Simulation summary

Within PBEsol, ordered LaSb0.5As0.5 (space group P4/mmm, No. 123) is found to have an orientation-averaged linear thermal expansion coefficient αL(300 K) of 10.70 ×10⁻⁶ K⁻¹, an average Grüneisen parameter at room temperature of 1.565, a molar heat capacity at constant pressure and 300 K of 49.30 J/(mol K) and a S(298.15 K) of 83.02 J/(mol K).
Within PBEsol, rock-salt RbH (space group Fm-3m) (remark: doubtful) is found to have an orientation-averaged linear thermal expansion coefficient αL(300 K) of 37.78 ×10⁻⁶ K⁻¹, an average Grüneisen parameter at room temperature of 1.126, a molar heat capacity at constant pressure and 300 K of 40.64 J/(mol K) and a S(298.15 K) of 62.94 J/(mol K).
Within PET-OMAD-S (machine-learned potential), CdCa3F8 (space group Pm-3m, No. 221) is found to have an orientation-averaged linear thermal expansion coefficient αL(300 K) of 19.22 ×10⁻⁶ K⁻¹, an average Grüneisen parameter at room temperature of 1.916, a molar heat capacity at constant pressure and 300 K of 274.3 J/(mol K) and a S(298.15 K) of 295.1 J/(mol K).
Within r2SCAN, AlMg2B6 (space group R-3m, No. 166) is found to have an orientation-averaged linear thermal expansion coefficient αL(300 K) of 8.159 ×10⁻⁶ K⁻¹, an average Grüneisen parameter at room temperature of 1.435, a molar heat capacity at constant pressure and 300 K of 141.57 J/(mol K) and a S(298.15 K) of 97.74 J/(mol K).
Within r2SCAN, HfGe (space group Fm-3m, No. 225) is found to have an orientation-averaged linear thermal expansion coefficient αL(300 K) of 7.654 ×10⁻⁶ K⁻¹, an average Grüneisen parameter at room temperature of 1.435, a molar heat capacity at constant pressure and 300 K of 48.02 J/(mol K) and a S(298.15 K) of 69.40 J/(mol K).
Within r2SCAN, A15 BiNb3 is found to have an orientation-averaged linear thermal expansion coefficient αL(300 K) of 7.633 ×10⁻⁶ K⁻¹, an average Grüneisen parameter at room temperature of 1.856, a molar heat capacity at constant pressure and 300 K of 97.36 J/(mol K) and a S(298.15 K) of 136.52 J/(mol K).
Within r2SCAN, zinc-blende Si0.5Ge0.5 (space group F-43m, No. 216) is found to have an orientation-averaged linear thermal expansion coefficient αL(300 K) of 4.366 ×10⁻⁶ K⁻¹, an average Grüneisen parameter at room temperature of 0.667, a molar heat capacity at constant pressure and 300 K of 21.43 J/(mol K) and a S(298.15 K) of 24.56 J/(mol K).
chalcopyrite CuGaS2 (space group I-42d) was studied in PBEsol, where its orientation-averaged linear thermal expansion coefficient αL(300 K) equals 7.553 ×10⁻⁶ K⁻¹, its average Grüneisen parameter at room temperature equals 0.972, its molar heat capacity at constant pressure and 300 K equals 90.12 J/(mol K) and its S(298.15 K) equals 117.52 J/(mol K). As measured, it has a linear thermal expansion coefficient of 7.7 10⁻⁶/K and a heat capacity of 89.2 J/(mol K) (single crystal).
Within r2SCAN, WC-type molybdenum phosphide (MoP) is found to have an orientation-averaged linear thermal expansion coefficient αL(300 K) of 5.441 ×10⁻⁶ K⁻¹, an average Grüneisen parameter at room temperature of 1.503, a molar heat capacity at constant pressure and 300 K of 42.96 J/(mol K) and a S(298.15 K) of 41.34 J/(mol K).
Ru (space group Fm-3m) was studied in r2SCAN, where its orientation-averaged linear thermal expansion coefficient αL(300 K) equals 8.095 ×10⁻⁶ K⁻¹, its average Grüneisen parameter at room temperature equals 2.733, its molar heat capacity at constant pressure and 300 K equals 24.84 J/(mol K) and its S(298.15 K) equals 32.03 J/(mol K). As measured, Ru (P63/mmc) has a heat capacity of 24.1 J/(mol K) (293 K). As measured, Ru (hcp, P63/mmc) has a linear thermal expansion coefficient of 6.4 10⁻⁶/K and a standard entropy of 28.53 J/(mol K) (298 K).
B1 indium nitride (InN) was studied in PET-OMAD-S (machine-learned potential), where its orientation-averaged linear thermal expansion coefficient αL(300 K) equals 12.74 ×10⁻⁶ K⁻¹, its average Grüneisen parameter at room temperature equals 2.338, its molar heat capacity at constant pressure and 300 K equals 43.72 J/(mol K) and its S(298.15 K) equals 48.30 J/(mol K). Experimentally, InN (P63mc) has a linear thermal expansion coefficient of 3.83 10⁻⁶/K. Experimentally, InN (hexagonal, P63mc) has a standard entropy of 43.5 J/(mol K) (298 K). Experimentally, InN (wurtzite, P63mc) has a heat capacity of 41.22 J/(mol K).
antiperovskite InTi3C was studied in r2SCAN, where its orientation-averaged linear thermal expansion coefficient αL(300 K) equals 6.972 ×10⁻⁶ K⁻¹, its average Grüneisen parameter at room temperature equals 1.395, its molar heat capacity at constant pressure and 300 K equals 108.10 J/(mol K) and its S(298.15 K) equals 123.25 J/(mol K).
Within PET-OMAD-S (machine-learned potential), ilmenite-type MgGeO3 (space group R-3) is found to have an orientation-averaged linear thermal expansion coefficient αL(300 K) of 7.326 ×10⁻⁶ K⁻¹, a CTE perpendicular to c at room temperature of 7.509 ×10⁻⁶ K⁻¹, a linear thermal expansivity along c at room temperature of 6.960 ×10⁻⁶ K⁻¹, an average Grüneisen parameter at room temperature of 1.231, a molar heat capacity at constant pressure and 300 K of 90.75 J/(mol K) and a S(298.15 K) of 72.25 J/(mol K). When it is measured, the linear thermal expansion coefficient is 7.77 10⁻⁶/K (333 K, X-ray powder diffraction) and the linear thermal expansion coefficient is 6.84 10⁻⁶/K (in the basal plane, 315 K, X-ray powder diffraction). When MgGeO3 (phase not stated) is measured, the standard entropy is 70.5 J/(mol K) (298 K).
Pt3NiTi4Ge4 (space group P-43m, No. 215) was studied in PBEsol, where its orientation-averaged linear thermal expansion coefficient αL(300 K) equals 7.270 ×10⁻⁶ K⁻¹, its average Grüneisen parameter at room temperature equals 1.571, its molar heat capacity at constant pressure and 300 K equals 278.5 J/(mol K), its S(298.15 K) equals 351.2 J/(mol K) and its Δn (ne − no) equals 0.000.
Within PBEsol, scheelite-type lutetium orthovanadate (LuVO4) is found to have an orientation-averaged linear thermal expansion coefficient αL(300 K) of 6.295 ×10⁻⁶ K⁻¹, an average Grüneisen parameter at room temperature of 1.106, a molar heat capacity at constant pressure and 300 K of 112.38 J/(mol K) and a S(298.15 K) of 115.26 J/(mol K). Experimentally, LuVO4 (zircon, I41/amd) has a linear thermal expansion coefficient of 6.34 10⁻⁶/K (298 to 1273 K, average over axes, high-temperature XRD).
Rb2HCl (space group P4/mmm, No. 123) was studied in PET-OMAD-S (machine-learned potential), where its orientation-averaged linear thermal expansion coefficient αL(300 K) equals 46.11 ×10⁻⁶ K⁻¹, its average Grüneisen parameter at room temperature equals 1.703, its molar heat capacity at constant pressure and 300 K equals 97.40 J/(mol K) and its S(298.15 K) equals 166.48 J/(mol K).
scheelite-type calcium selenate (CaSeO4) was studied in r2SCAN, where its orientation-averaged linear thermal expansion coefficient αL(300 K) equals 12.98 ×10⁻⁶ K⁻¹, its average Grüneisen parameter at room temperature equals 1.409, its molar heat capacity at constant pressure and 300 K equals 111.42 J/(mol K) and its S(298.15 K) equals 110.34 J/(mol K).
Within PET-OMAD-S (machine-learned potential), Al6TiSc (space group Fm-3m, No. 225) is found to have an orientation-averaged linear thermal expansion coefficient αL(300 K) of 15.55 ×10⁻⁶ K⁻¹, an average Grüneisen parameter at room temperature of 1.873, a molar heat capacity at constant pressure and 300 K of 182.32 J/(mol K) and a S(298.15 K) of 188.64 J/(mol K).
Within r2SCAN, In8AuNi3 (space group Pm-3m, No. 221) is found to have an orientation-averaged linear thermal expansion coefficient αL(300 K) of 15.20 ×10⁻⁶ K⁻¹, an average Grüneisen parameter at room temperature of 2.001, a molar heat capacity at constant pressure and 300 K of 301.6 J/(mol K) and a S(298.15 K) of 494.3 J/(mol K).
SrCaRu4P4 (space group Cmmm) was studied in PET-OMAD-S (machine-learned potential), where its orientation-averaged linear thermal expansion coefficient αL(300 K) equals 9.379 ×10⁻⁶ K⁻¹, its average Grüneisen parameter at room temperature equals 0.732, its molar heat capacity at constant pressure and 300 K equals 222.7 J/(mol K) and its S(298.15 K) equals 268.7 J/(mol K).
Within r2SCAN, CuHf3N4 (space group Pm-3m) is found to have an orientation-averaged linear thermal expansion coefficient αL(300 K) of 7.558 ×10⁻⁶ K⁻¹, an average Grüneisen parameter at room temperature of 2.069, a molar heat capacity at constant pressure and 300 K of 164.00 J/(mol K) and a S(298.15 K) of 187.52 J/(mol K).
chalcopyrite copper indium telluride (CuInTe2) was studied in PET-OMAD-S (machine-learned potential), where its orientation-averaged linear thermal expansion coefficient αL(300 K) equals 7.627 ×10⁻⁶ K⁻¹, its average Grüneisen parameter at room temperature equals 0.822, its molar heat capacity at constant pressure and 300 K equals 97.28 J/(mol K) and its S(298.15 K) equals 175.92 J/(mol K). In experiments on it, the linear thermal expansion coefficient is 7.1 10⁻⁶/K (chalcopyrite, 300 K) and the standard entropy is 180.8 J/(mol K) (298 K, integrated from measured Cp, low-temperature calorimetry).
Within r2SCAN, B2 GaCo (space group Pm-3m, No. 221) (at 3 GPa) is found to have an orientation-averaged linear thermal expansion coefficient αL(300 K) of 10.49 ×10⁻⁶ K⁻¹, an average Grüneisen parameter at room temperature of 1.988, a molar heat capacity at constant pressure and 300 K of 47.44 J/(mol K) and a S(298.15 K) of 55.62 J/(mol K).
epsilon-HfH2 (space group I4/mmm) was studied in r2SCAN, where its orientation-averaged linear thermal expansion coefficient αL(300 K) equals 5.616 ×10⁻⁶ K⁻¹, its average Grüneisen parameter at room temperature equals 1.382, its molar heat capacity at constant pressure and 300 K equals 29.697 J/(mol K) and its S(298.15 K) equals 40.56 J/(mol K).
Pb3SrS4 (space group Pm-3m, No. 221) was studied in PBEsol, where its orientation-averaged linear thermal expansion coefficient αL(300 K) equals 20.04 ×10⁻⁶ K⁻¹, its average Grüneisen parameter at room temperature equals 2.310, its molar heat capacity at constant pressure and 300 K equals 200.32 J/(mol K) and its S(298.15 K) equals 338.96 J/(mol K).
Within r2SCAN, zinc-blende InSb (space group F-43m) is found to have an orientation-averaged linear thermal expansion coefficient αL(300 K) of 5.991 ×10⁻⁶ K⁻¹, an average Grüneisen parameter at room temperature of 0.687, a molar heat capacity at constant pressure and 300 K of 48.52 J/(mol K) and a S(298.15 K) of 87.24 J/(mol K). In the lab, it shows a linear thermal expansion coefficient of 5.04 10⁻⁶/K (I, single crystal, 300 K), a Grüneisen parameter of 0.56 (high-temperature value, thermal expansion), a heat capacity of 48 J/(mol K) (zincblende) and a standard entropy of 86.2 J/(mol K) (298.15 K, evaluated compilation).
RhIrTi2Sb2 (space group P-4m2, No. 115) was studied in r2SCAN, where its orientation-averaged linear thermal expansion coefficient αL(300 K) equals 6.750 ×10⁻⁶ K⁻¹, its average Grüneisen parameter at room temperature equals 1.646, its molar heat capacity at constant pressure and 300 K equals 140.70 J/(mol K) and its S(298.15 K) equals 183.90 J/(mol K).
gold (Au) was studied in PBEsol, where its orientation-averaged linear thermal expansion coefficient αL(300 K) equals 14.44 ×10⁻⁶ K⁻¹, its average Grüneisen parameter at room temperature equals 3.155, its molar heat capacity at constant pressure and 300 K equals 25.70 J/(mol K) and its S(298.15 K) equals 47.79 J/(mol K). As measured, it has a linear thermal expansion coefficient of 14.3 10⁻⁶/K (298 K, electrodeposited), a Grüneisen parameter of 3.1 (close-packed), a heat capacity of 25.22 J/(mol K) (298.15 K, isothermal calorimetry) and a standard entropy of 47.4 J/(mol K) (fcc, 298.15 K).
gallium phosphide (GaP) (space group Cmc2_1, No. 36) was studied in PBEsol, where its orientation-averaged linear thermal expansion coefficient αL(300 K) equals 4.411 ×10⁻⁶ K⁻¹, its average Grüneisen parameter at room temperature equals 0.620, its molar heat capacity at constant pressure and 300 K equals 43.74 J/(mol K) and its S(298.15 K) equals 53.00 J/(mol K). In the lab, GaP (F-43m) shows a Grüneisen parameter of 0.76 (high-temperature value, thermal expansion), a heat capacity of 43.8 J/(mol K) (298 K) and a standard entropy of 12.5 cal/(mol K) (298 K). In the lab, GaP (zincblende, F-43m) shows a linear thermal expansion coefficient of 5.3 10⁻⁶/K (single crystal, 300 K, n-type, 1-8e16 cm-3).
Sr4H5F3 (space group P-43m) was studied in r2SCAN, where its orientation-averaged linear thermal expansion coefficient αL(300 K) equals 15.17 ×10⁻⁶ K⁻¹, its average Grüneisen parameter at room temperature equals 1.342, its molar heat capacity at constant pressure and 300 K equals 204.8 J/(mol K) and its S(298.15 K) equals 241.1 J/(mol K).
B2 nickel monoaluminide (NiAl) was studied in PBEsol, where its orientation-averaged linear thermal expansion coefficient αL(300 K) equals 11.76 ×10⁻⁶ K⁻¹, its average Grüneisen parameter at room temperature equals 1.922, its molar heat capacity at constant pressure and 300 K equals 45.88 J/(mol K) and its S(298.15 K) equals 51.02 J/(mol K). As measured, NiAl (Pm-3m) has a linear thermal expansion coefficient of 13.5 10⁻⁶/K (polycrystal, 293 to 473 K, push-rod dilatometry), a heat capacity of 45.9 J/(mol K) (300 K) and a standard entropy of 54.1 J/(mol K) (cubic, 298 K).
AlMo6Ge (space group Pm-3, No. 200) was studied in PET-OMAD-S (machine-learned potential), where its orientation-averaged linear thermal expansion coefficient αL(300 K) equals 6.075 ×10⁻⁶ K⁻¹, its average Grüneisen parameter at room temperature equals 1.655, its molar heat capacity at constant pressure and 300 K equals 183.12 J/(mol K) and its S(298.15 K) equals 211.28 J/(mol K).